Simulation summary

| formula | space group | case | functional | result | measured |
|---|---|---|---|---|---|
| LaSn2 | Cmmm, orthorhombic | - | r2SCAN | crystal density 7.00 g/cm^3; total density of states (TDOS) at E_F 0.46 per eV per atom | - |
| Na7Sb6S13 | R-3, rhombohedral | - | r2SCAN | crystal density 3.64 g/cm^3; E_hull (compound itself excluded from the hull) 35 meV per atom; atomisation energy per atom 3.15 eV/atom; total density of states (TDOS) at E_F 0.35 per eV per atom | - |
| B2AsSb | R3m, rhombohedral | +1.5% isotropic strain within the (11-20) plane | PET-MAD-S 1.6 (machine-learned potential) | average lattice thermal conductivity at room temperature 239.4 W/(m·K); basal-plane (⊥ c) lattice thermal conductivity at room temperature 285.9 W/(m·K); lattice contribution to the c-axis thermal conductivity at room temperature 146.4 W/(m·K); mean phonon thermal conductivity κ_ph at room temperature, excluding phonon-isotope scattering 298.2 W/(m·K) | - |
| NaRhGeO4 | P21/m, monoclinic | - | r2SCAN | crystal density 5.15 g/cm^3; E_hull (compound itself excluded from the hull) -4 meV per atom; atomisation energy per atom 4.69 eV/atom | - |
| Th3Si4H2 | P-62m, hexagonal | - | r2SCAN | crystal density 7.59 g/cm^3; atomisation energy per atom 5.26 eV/atom; total density of states (TDOS) at E_F 0.041 per eV per atom | - |
| GdFe3(BO3)4 | R32, rhombohedral | - | r²SCAN+U | volume 10 Å3/atom | volume = 9.87 Å³/atom (297 K, diffraction) |
| KNb4O6 | P4/mmm, tetragonal | - | linear response in r²SCAN | electron-phonon coupling constant λ (r2SCAN) 0.60 | - |
| RuAsP | Pmn21, orthorhombic | - | r²SCAN+rVV10 | lowest Γ-point optical vibrational wavenumber 140 cm^-1; highest Γ-point phonon frequency including LO–TO splitting 471 cm^-1; average frequency of the IR-active modes 234 cm^-1 | - |